LiIr (#194)
functional: r2SCAN+rVV10
theoretical energy band gap: 0.00 eV

AgInTeSe (#9), holes
functional: HSE06 + spin-orbit coupling
maximum PF/τ at room temperature with a Seebeck coefficient of at least 100 μV/K in magnitude: 5.2 ×10¹⁰ W/(m K² s)
maximum PF/τ at 600 K with a Seebeck coefficient of at least 100 μV/K in magnitude: 18 ×10¹⁰ W/(m K² s)

Nb4Ni2C (#227)
functional: r²SCAN
EFG tensor eigenvalue Vzz for Ni: -4.01 ×10²¹ V/m²
asymmetry parameter of the electric field gradient at Ni: 0.00
magnitude of e²qQ/h at the Ni site: 15.7 MHz
frequency of the uppermost Ni NQR line: 7.86 MHz
EFG tensor eigenvalue Vzz for C: -0.12 ×10²¹ V/m²
asymmetry parameter of the electric field gradient at C: 0.00

BaSrBiInO6 (#134)
functional: r2SCAN + spin-orbit coupling
energy separation of the spin-split valence bands: 0.00 meV
linear spin-splitting coefficient for holes: 0.00 eV Å
conduction-band spin splitting: 0.00 meV
linear spin-splitting coefficient of the conduction band: 0.00 eV Å

LaYCo (#71)
functional: PET-OMat-S (machine-learned potential)
lowest zone-center optical phonon frequency (negative if imaginary): 38.46 cm^-1

Tl4Bi3SbSe8 (#166)
functional: r2SCAN+rVV10
occupation n_5s per Sb atom: 1.9
antimony 5s band centre (filled states only, valence band top at zero): -8.57 eV
occupation n_5p per Sb atom: 2.4
occupation n_4p per Se atom: 4.5
selenium 4p band centre (filled states only, valence band top at zero): -2.81 eV

Hf3Mn2Rh (P4/mmm)
functional: r²SCAN
formation energy per atom: -0.34 eV atom⁻¹

β′-arsenic telluride, holes
functional: r2SCAN + spin-orbit coupling
remark: The undoped crystal's own electrons and holes change the coefficient by 10 μV/K or more up to 10¹⁹ per cm³ at 600 K and up to 10²⁰ at 900 K, and the second set's often at heavier doping and lower temperature too. Those values, of which some even have their sign reversed, hang on the gap, and on giving electrons and holes the same relaxation time. r2SCAN usually makes a gap too narrow. In the DFT code and without spin-orbit coupling, HSE06 gives these bands a gap of 0.62 eV
maximum PF/τ at room temperature with a Seebeck coefficient of at least 100 μV/K in magnitude: 12 ×10¹⁰ W/(m K² s)

Ti4AuAsC2 (#187)
functional: r2SCAN+rVV10
remark: doubtful: it includes the strain energy of another functional's geometry
formation energy per atom: -0.91 eV atom⁻¹

Mg14ZnMnO16 (#123)
functional: r2SCAN+U
bulk modulus: 167 GPa

SrHgSn2 (#63)
functional: MS-PBEl
remark: doubtful: it includes the strain energy of another functional's geometry
formation energy per atom: -0.45 eV atom⁻¹

enstatite (magnesium metasilicate), +1.5% shear strain between [010] and [001]
functional: GGA-PBEsol
static dielectric constant: 7.4
experiment: unstrained MgSiO3 (enstatite, Pbca): static permittivity 8.23 (natural mineral)

MgNi6In8 (#148)
functional: r²SCAN
unscreened free-electron (Drude) plasma energy: 4.67 eV
minimum unscreened plasma energy over polarizations: 4.18 eV
lowest plasmon frequency: 12.55 eV
solar-weighted absorptance of an optically thick sample: 45 %
daylight transmittance of a 10 nm film: 25 %
width of the photon-energy range with hyperbolic dispersion: 0.00 eV

Y6GeSi2Se3 (#12)
functional: r²SCAN
formation energy per atom: -1.55 eV atom⁻¹

BN (F-43m)
functional: GGA-PBE
formation energy per atom: -1.17 eV atom⁻¹
experiment: formation enthalpy -266.9 kJ/mol (powder, 298.15 K, fluorine bomb calorimetry)

Bi2O2Te (bismuth oxytelluride) (#139)
functional: TPSS
V/N: 20.3 Å3/atom

CrHfNbO6 (#102)
functional: r2SCAN+U
mean net atomic charge of Cr from Bader analysis: 1.93 e
mean net atomic charge of Hf from Bader analysis: 2.74 e
mean net atomic charge of Nb from Bader analysis: 2.91 e
mean net atomic charge of O from Bader analysis: -1.26 e

Cu2SnS2 (Pm)
functional: r²SCAN
E_hull: 108 meV per atom
E_coh: 3.65 eV atom⁻¹
crystal density: 5.17 g/cc
formation energy with SOC: -0.249 eV atom⁻¹

BaNiSn (P21/c)
functional: r²SCAN
ωp: 1.58 eV
root-mean-square Fermi velocity: 2.91 ×10⁵ m/s
figure of merit ρ0λ: 61.5 ×10⁻¹⁶ Ω m²
minimum plasma frequency: 1.39 eV
maximum Drude plasma frequency: 1.86 eV
best-axis ρλ: 47.3 ×10⁻¹⁶ Ω m²

Hf8AgZn3 (P4/mmm)
functional: r²SCAN
perceptual lightness L*: 77
CIELAB red-green coordinate a*: 1
b*: -3
C*ab: 3

CsRbCuF6 (#5)
functional: r2SCAN shifted to the HSE06 gap
index of refraction at 589 nm approximately perpendicular to the bc-plane: 1.54
nb(589 nm): 1.67
principal index of refraction at λ = 589 nm with vibration direction 6° from c: 1.82

Rb2Se2 (#189), point defect Va_Rb, site 3g at 0.65 0 0.5, in the growth that favours it most
functional: r2SCAN+rVV10 with HSE06 band edges
remark: further charges may be stable
defect formation energy at mid-gap: 0.81 eV

SrZnOS (strontium zinc oxysulfide) (#36)
functional: r²SCAN
remark: signs depend on the cell's orientation
piezoelectric strain coefficient d15: -13.9 pC/N
piezoelectric strain coefficient d24: -14.2 pC/N
piezoelectric strain coefficient d31: -0.1 pC/N
piezoelectric strain coefficient d32: -4.2 pC/N
piezoelectric strain coefficient d33: 1.3 pC/N

IrBi3 (#204)
functional: r²SCAN
net magnetization: 0.00 μB per atom

FrCmTe2 (#194)
functional: r2SCAN+rVV10
net magnetisation: 0.00 μB per formula unit

Na3AlAs2(010) (#72)
functional: r2SCAN+rVV10
surface ionization potential (IP): 2.90 eV

In2Bi2Se5 (#164), -3% biaxial strain in the (0001) plane
functional: BEEF-vdW
V/N: 29.0 Å3/atom

Nd3Os4Ge13 (#223)
functional: r²SCAN
DOS at the Fermi level (SOC included): 0.47 per eV per atom

LuRu3B2 (#191)
functional: r²SCAN
Bader volume averaged over Lu sites: 13.7 Å3
Bader volume averaged over Ru sites: 15.9 Å3
Bader volume averaged over B sites: 7.8 Å3

K2Sr3Si8 (#215)
functional: r²SCAN
crystal density: 2.46 g/cc
energy relative to competing phases: 140 meV per atom
E_coh: 3.62 eV atom⁻¹

AuCuAl2Se4 (#82), +1.12% shear strain between [100] and [001]
functional: rev-vdW-DF2
theoretical energy band gap: 0.39 eV

SrAuGa2Al (#44)
functional: r²SCAN
ωp: 5.66 eV
root-mean-square Fermi velocity: 9.06 ×10⁵ m/s
figure of merit ρ0λ: 14.0 ×10⁻¹⁶ Ω m²
minimum plasma frequency: 5.32 eV
maximum Drude plasma frequency: 5.88 eV
best-axis ρλ: 12.7 ×10⁻¹⁶ Ω m²